Computed values

Mg2TiIr5B2(210) surface (P4/mbm) (terminated by Mg over Mg and TiIr3 and, on the other side, terminated by Ir2B2 over Ir) was studied in r²SCAN, where its mean surface energy equals 2.35 J/m² and its mean tensile surface stress averaged over directions equals 2.5 N/m. When CaCl2 (Pnnm) is measured, the volume is 28.09 Å³/atom (diffraction). orthorhombic CaCl2 (Pnnm) was studied in PBE+D3, where its volume equals 27.3 Å³ per atom. Within r²SCAN, CaAuF6 (P-1) is found to have an energy above hull of 67 meV/atom, a cohesive energy of 3.58 eV/atom, a density of 5.18 g/cm³ and a formation energy with spin-orbit coupling of -2.255 eV/atom. tetragonal SrZrO3 (I4/mcm) was studied in r2SCAN + spin-orbit coupling, where its valence spin splitting equals 0.00 meV, its valence spin splitting coefficient α equals 0.00 eV Å, its conduction spin splitting equals 0.00 meV and its conduction spin splitting coefficient α equals 0.00 eV Å. Within r2SCAN+U+rVV10, KVCl5 (Imm2) is found to have a formation energy of -1.47 eV per atom. B3 BeS was studied in AFQMC on the volume (against r2SCAN+rVV10), where its correction by AFQMC to the volume equals 0.0 %. Within r2SCAN+rVV10, amorphous Nb62Ti20Al11Si7 oxide (remark: a learned potential made the glass; this method failed its lab check; its conductivities tend to be low) is found to have a Allen-Feldman thermal conductivity (600 K) of 1.05 W/(m K). BaIr2Ga9 (P6/mmm) was studied in r²SCAN, where its absorption of a small sphere in water (400 to 700 nm) equals 10 μm²/μm³ and its absorption of a small sphere in water (700 to 1350 nm) equals 2.4 μm²/μm³. Within HSE06 + spin-orbit coupling, electrons in GaMoO4F (P4/nmm) is found to have a highest power factor over relaxation time (300 K) of 12 ×10¹⁰ W/(m K² s), a highest power factor over relaxation time (600 K) of 25 ×10¹⁰ W/(m K² s) and a highest power factor over relaxation time (900 K) of 36 ×10¹⁰ W/(m K² s). Within PBEsol, Li12As2BiP (Imm2) (under uniaxial strain of -2.4% in the [010] direction) is found to have a mean electron effective mass of 0.27 electron masses. Within LDA, a Re atom occupying a Sr lattice site in infinite-layer SrCuO2 (P4/mmm) (1-in-8 replacement) is found to have a density of states within about 0.4 eV of the Fermi level of 0.233 states/eV per atom and a spin polarisation near the Fermi level of -5.08 %. SrLaCuS3 (Pnma) was studied in r²SCAN, where its shear modulus equals 37 GPa and its Young's modulus equals 94 GPa. Within r²SCAN, Sc4ZrP5 (Immm) is found to have a unscreened plasma energy of free electrons of 3.51 eV, a least unscreened plasma energy over polarisations of 2.81 eV, a lowest plasmon of 18.01 eV, a sunlight absorbed by an opaque piece of 58 %, a daylight through a 10 nm film of 33 % and a width of hyperbolic range of 0.00 eV. TbOs2Si2 (I4/mmm) was studied in r²SCAN, where its mean Bader charge (Tb) equals 1.70 e, its mean Bader charge (Os) equals -1.53 e and its mean Bader charge (Si) equals 0.68 e. In experiments on CuGaSe2 (I-42d), the volume is 21.76 Å³/atom (293 K, diffraction). CuAu-type CuGaSe2 was studied in HSE06, where its volume equals 22.1 Å³ per atom. Sc2Rh5ZnB2 (P4/mbm) was studied in r²SCAN, where its interband ε2 (0.5 eV) equals 36, its interband ε2 (0.75 eV) equals 24, its interband ε2 (1 eV) equals 28, its interband ε2 (1.25 eV) equals 24, its interband ε2 (1.5 eV) equals 24 and its interband ε2 (2 eV) equals 19. Ta6NbW2 (C2/m) was studied in r²SCAN, where its states at the Fermi level per eV per atom of its element (Ta 5d) equals 0.91, its states at the Fermi level per eV per atom of its element (Nb 4d) equals 0.84 and its states at the Fermi level per eV per atom of its element (W 5d) equals 0.53. PbHgTeO6 (P-31c) was studied in r²SCAN, where its volume equals 13.8 Å³ per atom. TaFeAs (Pnma) was studied in r²SCAN, where its states at Fermi level with spin-orbit coupling equals 0.56 per eV per atom. NaAmW2O8 (I-4) was studied in r²SCAN, where its bulk modulus equals 78 GPa. α-LiGaO2(10-14) surface was studied in r2SCAN+D3, where its surface semilocal ionisation energy equals 6.44 eV and its surface semilocal electron affinity equals 1.45 eV. Within r2SCAN+rVV10, MnSn5Se6 (C2/m) is found to have a mean spins with what they induce (Mn) of 5 μB. Within r²SCAN, Zr6GeP2 (P-62m) is found to have a mean Bader charge (Zr) of 0.99 e, a mean Bader charge (Ge) of -1.99 e and a mean Bader charge (P) of -1.99 e. In5GaP5As (P3m1) (-1% biaxial strain in the (11-20) plane) was studied in GFN1-xTB (tight binding), where its volume equals 25.7 Å³ per atom.